Computed values

| Compound | Space group | Case | Method | Remark | Result | observed |
|---|---|---|---|---|---|---|
| Sr4SeS3 | C2/m | N on Se's site, in the growth that favours it most | r2SCAN+rVV10 with HSE06 band edges | - | E_form at the VBM (q = +1) 0.89 eV; E_form at the VBM (q = 0) 1.49 eV; E_form at the VBM (q = -1) 3.09 eV | - |
| orthorhombic TaNbAu3 | #63 | - | PET-OMAD-S (machine-learned potential) | - | polycrystalline shear wave velocity 1.825 km/s; Debye temperature Θ_D from the average sound velocity 238.1 K | - |
| cubic HfIrSn (110) | #216 | 4.5 Å thick film | r2SCAN | - | work function 4.30 eV | - |
| rhombohedral Ta3MnFe8 | #160 | - | r2SCAN | - | magnetic moment at the Mn site 3.63 μB | - |
| melt-quenched amorphous Sn13.3Zr9.6Mg7.4Ga6.6O63.1 | - | - | r2SCAN+rVV10 | a learned potential made the glass | volumetric mass density 5.44 g/cm^3 | - |
| MgPt6Sb | P4/mmm | - | r2SCAN | - | 400–700 nm absorption cross section per volume of a sphere in water in the small-particle limit 9.7 μm²/μm³; 700–1350 nm absorption cross section per volume of a sphere in water in the small-particle limit 3.0 μm²/μm³ | - |
| langasite-type STGS | - | negative charge carriers (e⁻) | r2SCAN + SOC | - | Seebeck coefficient (1e+18 cm⁻³ doping, 300 K) -458 μV/K; Seebeck coefficient (1e+19 cm⁻³ doping, 300 K) -264 μV/K; Seebeck coefficient (1e+20 cm⁻³ doping, 300 K) -107 μV/K; Seebeck coefficient (1e+21 cm⁻³ doping, 300 K) -42 μV/K | - |
| monoclinic Gd2TiO5 | #14 | - | r2SCAN | - | stiffness matrix element C44 54.9 GPa; stiffness matrix element C55 14.8 GPa; stiffness matrix element C66 65.2 GPa; stiffness matrix element C15 23.2 GPa; stiffness matrix element C25 1.7 GPa; stiffness matrix element C35 -11.8 GPa | - |
| cubic Ba4AsSe3 | #221 | - | r2SCAN+rVV10 | - | mean atomic volume 36.3 Å3/atom | - |
| tetragonal K2SrSnTe4 | #121 | - | r2SCAN+rVV10 | - | electron density-of-states effective mass 0.39 mₑ; conduction-band effective DOS at room temperature 6.2e+18 per cm³; energy separation to the next conduction band 1.61 eV; hole eff. mass 0.96 mₑ; density of states effective mass of holes 1.3 mₑ; effective density of states in the valence band at room temperature 3.9e+19 per cm³ | - |
| tetragonal Ag3Cu | #123 | - | PBEsol | - | mean atomic volume 15.3 Å3/atom | - |
| D019 WCo3 | #194 | ε_biax = -2.4% in the (0001) plane | PET-OMat-S (machine-learned potential) | - | mean atomic volume 11.1 Å3/atom | unstrained WCo3 (P63/mmc): volume 11.69 Å³/atom (diffraction) |